Calculated properties

Crystal & Space group & measured & Functional & Result \\
\hline
ScAlO3 perovskite & Pnma & bulk modulus = 218 GPa (isothermal equation of state from diffraction to 5.2 GPa) & revPBE+D3 & bulk elastic modulus 213 GPa \\
NiIr4ZnGa2 & P4/mmm, no. 123 & - & r²SCAN + spin-orbit coupling & magnetization due to electron spin 0.22 T \\
Ta2MoSe6 & C2/m & - & HSE06 & theoretical SOC-corrected band gap 0.00 eV \\
Fr4AlSbCl12 & P4/mmm, no. 123 & - & r²SCAN+rVV10 & principal EFG component Vzz at the Sb site -0.31 ×10²¹ V/m²; electric field gradient asymmetry η at the antimony nucleus 0.00; magnitude of CQ(Sb) 4.12 MHz; Sb NQR frequency ν_NQR (highest line) 1.24 MHz \\